Computed values

LaYC [#156] was studied in r²SCAN+rVV10, where its E_exf equals 84.2 meV/Å², its exfoliation energy per atom equals 322 meV per atom, its E_exf (lower-energy stacking) equals 87.8 meV/Å², its monolayer density of states at the Fermi level equals 0.58 per eV per atom and its ΔV_vac across the monolayer equals 0.69 eV. Within r²SCAN+U+rVV10, Cu₂TiF₈ [#12] is found to have a distance between the nearest copper and fluorine atoms of 1.85 Å and a distance between the nearest titanium and fluorine atoms of 1.88 Å. Within r2SCAN, Y6AgZn5 [Cmmm] is found to have a density of states at the Fermi energy of 0.80 per eV per atom. BaPd₅P₃ [#63] was studied in r2SCAN, where its maximum ρλ over the transport axes equals 55.2 ×10⁻¹⁶ Ω m². InGa₂B₂Sb₅ [#160] was studied in HSE12s (remark: doubtful), where its calculated smallest direct gap equals 0.286 eV. Within r2SCAN, F as an interstitial at the interface of C49-TiSi2(010) on Si0.5Ge0.5(001) (0.81×10¹⁴ per cm²) (remark: another sort of site lies lower; an idealized interface; this method failed its lab check) is found to have an interface segregation energy with respect to a bulk-like site in Si₀.₅Ge₀.₅ of -1.84 eV, an interface segregation energy relative to bulk C49-TiSi₂ of -3.77 eV and a ΔSBH for electrons (doped − undoped) of 0.04 eV. Within HSE06, TaNbGe3As [Cm] is found to have a formation energy of -0.15 eV per atom. Within revPBE+D3, Ni3(BO3)2 [Pnnm] (remark: D3 may have made this false) is found to have an average volume per atom of 9.2 A^3/atom. As measured, it has a volume of 9.07 Å³/atom (diffraction). Within r2SCAN, the (130) surface of Tl2Au4S3 [Pmmn] is found to have an E_surf of 0.30 J/m^2. Within r2SCAN, CuZr₄Se₈ [#216] is found to have a N_3d(EF) of Cu in states/(eV·Cu atom) of 0.041, a N_4d(EF) of Zr in states/(eV·Zr atom) of 0.79 and a N_4p(EF) of Se in states/(eV·Se atom) of 0.077. Ta₂Si₂O₈(SO₄) [#9] was studied in r2SCAN, where its distance between the nearest sulfur and oxygen atoms equals 1.45 Å, its distance between the nearest silicon and oxygen atoms equals 1.61 Å and its distance between the nearest tantalum and oxygen atoms equals 1.86 Å. CoRh₂Ir₈ [#12] was studied in r2SCAN, where its 46 component of the elastic stiffness tensor in Voigt notation equals 0.8 GPa. Rb2ScInBr6 [R-3] was studied in PBEsol, where its average ε∞ equals 3.956 and its long-wavelength index of refraction (isotropic average) equals 1.989. Within HSE06, TaSe₂ (tantalum diselenide) [#166] is found to have a calculated bandgap of 0.00 eV. When TaSe2 (2H, P63/mmc) is measured, the band gap is 0 eV (a metal, no gap). Within r2SCAN, the Ga-C pair (GaAl–CAl) in α-alumina [#167] is found to have a metastable charge-state transition level (+/0) referenced to the VBM of 3.82 eV and a metastable charge-state transition level (2-/3-) referenced to the VBM of 5.02 eV. N-type carriers in Ag₃WO₃F₃ [#146] was studied in HSE06+SOC, where its Seebeck coefficient (1e+18 cm⁻³ doping, 900 K) equals -595 μV/K, its Seebeck coefficient (1e+19 cm⁻³ doping, 900 K) equals -398 μV/K, its Seebeck coefficient (1e+20 cm⁻³ doping, 900 K) equals -209 μV/K and its Seebeck coefficient (1e+21 cm⁻³ doping, 900 K) equals -71 μV/K. BaAuGa [#187] was studied in r2SCAN, where its density of states at the Fermi energy equals 0.43 per eV per atom. Within SCAN+rVV10, Zr4NiGa [P4/mcc] (at 9 GPa) is found to have a density of electronic states g(E) within roughly 0.4 eV on either side of the Fermi level of 1.097 states/eV per atom. Within r²SCAN+SOC, PdSCl₄ [#15] is found to have an electronic band gap at the r2SCAN+SOC level of 0.35 eV. P on the Si site (PSi) in stetindite (cerium(IV) silicate) (growth conditions most conducive to defect formation) was studied in r²SCAN with HSE06 band edges (remark: further charges may be stable; Its formation energy is below zero at every Fermi level, so either the crystal takes up this defect in bulk, or a competing phase that would limit it isn't listed), where its formation energy (charge +1, Fermi level at VBM) equals -2.77 eV and its formation energy (charge 0, Fermi level at VBM) equals -0.35 eV. Pb₂CaSbBr₂Cl [#123] was studied in rev-vdW-DF2, where its formation energy equals -1.09 eV per atom. YPt₃Ga₂ [#194] was studied in r2SCAN, where its lightness (L*) equals 70, its CIE 1976 a* coordinate equals 7, its b* coordinate in CIELAB colour space equals 4 and its C*ab equals 8. Mg₂CrWO₆ [#1] was studied in r²SCAN+U, where its electron effective mass at 20° from [011̄] equals 1.5 m0, its electron effective mass at 22° from [11̄1̄] equals 8.1 m0 and its effective electron mass at 22° to the a* axis equals 12 m0. Ba₂AuZn₆Al [#12] was studied in r2SCAN, where its lightness (L*) equals 82, its CIE 1976 a* coordinate equals 4, its b* coordinate in CIELAB colour space equals 2 and its C*ab equals 4.